| compound | symmetry | theory | result | lab value |
|---|---|---|---|---|
| Na2 Pb3 S6 U1 | C2/m | HSE | calculated smallest direct gap 2.58 eV | - |
| scheelite-type strontium tungstate | - | HSE06, corrected for spin-orbit coupling | calculated smallest direct gap 6.13 eV | - |
| Cd1 O6 Te1 Ti1 | P-31c | HSE | calculated smallest direct gap 4.33 eV; calculated Eg^SOC 3.96 eV; calculated SOC-corrected minimum direct gap 4.33 eV | - |
| bismuth selenobromide | P6_3mc | HSE | calculated smallest direct gap 1.88 eV; calculated Eg^SOC 0.97 eV; calculated SOC-corrected minimum direct gap 0.98 eV | BiSeBr (Pnma): smallest direct gap 1.54 eV (film, room-temperature photoluminescence peak), optical gap 1.54 eV (light polarised E perpendicular to c) |